Values from experiment

composition, source, unit-cell volume
"CsB9H14 (P-1, 48 atoms per cell, diffraction)", experimental, "484 Å³, or 10.08 Å³ per atom"
"BaUO4 (Pbcm, 24 atoms per cell)", experimental, "385.9 Å³, or 16.08 Å³ per atom"
"Sr5Sb3 (Mn5Si3 type, P63/mcm, 16 atoms per cell)", experimental, "579.6 Å³, or 36.23 Å³ per atom"
"Cs2TlAgCl6 (Fm-3m, Z = 4)", experimental, "1174 Å³, or 29.36 Å³ per atom"
"GdP (Fm-3m, 8 atoms per cell)", experimental, "188 Å³, or 23.50 Å³ per atom"
"V3Si (A15, Pm-3n, Z = 2, polycrystal, stoichiometric, arc-melted, powder x-ray diffraction)", experimental, "106.6 Å³, or 13.32 Å³ per atom"
"Yb3Sb5O12 (I-43m, 80 atoms per cell, diffraction)", experimental, "1344 Å³, or 16.80 Å³ per atom"
"LaSi3Ir (I4mm, 10 atoms per cell, diffraction)", experimental, "179.9 Å³, or 17.99 Å³ per atom"